The ionization energy is 7.73 eV for copper (Cu) and 9.39 eV for zinc (Zn).